DFT results

LDA gives Pt$_8$Ga (I4/mmm) a density of states within about 0.2 eV of the Fermi level of 0.982 states/eV per atom. mBEEF predicts that Mn2W5 (C2/m) has a density of states within about 0.2 eV of the Fermi level of 0.734 states/eV per atom, a spin polarisation near the Fermi level of 35.33 % and a largest spin moment on one atom of 2.741 μB. rSCAN predicts that MgTaIr$_2$ (Fm$\bar{3}$m) has a density of states within about 0.2 eV of the Fermi level of 0.887 states/eV per atom and a mean Fermi velocity of 3.279 10⁵ m/s. HSE06 gives Au$_5$Cu$_3$ (I4mm) (4 GPa) a density of states within about 0.2 eV of the Fermi level of 0.223 states/eV per atom. r2SCAN+D3(BJ) predicts that a sheet of NbMoS3Se (Pm) (2 layers) has a density of states within about 0.2 eV of the Fermi level of 0.524 states/eV per atom. PBEsol gives the (10$\bar{1}$0) surface of CaAu$_2$AgAl$_2$ (P$\bar{3}$m1) (7.7 Å thin film) a density of states within about 0.2 eV of the Fermi level of 0.387 states/eV per atom. optB88-vdW predicts that fcc Ag ((111) plane strained biaxially by -1.5%) has a density of states within about 0.2 eV of the Fermi level of 0.263 states/eV per atom, a mean Fermi velocity of 14.46 10⁵ m/s, a Drude plasma energy (mean over directions) of 9.206 eV, a Drude plasma energy (in the basal plane) of 9.242 eV, a Drude plasma energy (along c) of 9.134 eV and a resistivity times mean free path, ρλ (mean over directions) of 8.592 10⁻¹⁶ Ω m². When unstrained Ag (Fm-3m) is measured, the plasma energy is 9.2 eV (Drude fit with constant interband permittivity), the plasma energy is 8.9 eV (Drude fit to optical data) and the plasma energy is 9.2 eV (Drude plasma energy). LDA gives SrZn$_3$Ga (I4mm) a density of states within about 0.2 eV of the Fermi level of 0.446 states/eV per atom. PBEsol predicts that Ca$_2$MgRhO$_6$ (R$\bar{3}$) ((0001) plane strained biaxially by -3.6%) (remark: not the ground state) has a density of states within about 0.2 eV of the Fermi level of 0.674 states/eV per atom and a largest spin moment on one atom of 0.001 μB. LDA gives WZnAl$_2$ (I4/mmm) a density of states within about 0.2 eV of the Fermi level of 0.086 states/eV per atom. revTPSS predicts that SrPt3Si2 (P6/mmm) (remark: doubtful) has a density of states within about 0.2 eV of the Fermi level of 0.490 states/eV per atom. r²SCAN predicts that VNi6Bi (P4/mmm) (-3% biaxial strain in the (001) plane) has a density of states within about 0.2 eV of the Fermi level of 0.720 states/eV per atom, an energy relative to the unstrained cell of 18.27 meV/atom and a mean in-plane stress, positive in tension of -8.829 GPa. v2-sregTM gives La2BiO2 (I4/mmm) (+1.6% biaxial strain in the (001) plane) a density of states within about 0.2 eV of the Fermi level of 0.168 states/eV per atom. WC gives Mg$_2$Pb$_3$ (R$\bar{3}$m) (+3.6% shear, axes [0001] and [11$\bar{2}$0]) (remark: doubtful) a density of states within about 0.2 eV of the Fermi level of 0.489 states/eV per atom. WC gives RuCu$_2$ (Immm) (at the lattice parameters of AgCu$_2$) a density of states within about 0.2 eV of the Fermi level of 1.194 states/eV per atom, a mean Fermi velocity of 2.782 10⁵ m/s, a Drude plasma energy (mean over directions) of 5.152 eV and a resistivity times mean free path, ρλ (mean over directions) of 7.125 10⁻¹⁶ Ω m². r²SCAN gives Ta$_5$Ag$_3$ (C2/m) a density of states within about 0.2 eV of the Fermi level of 0.806 states/eV per atom.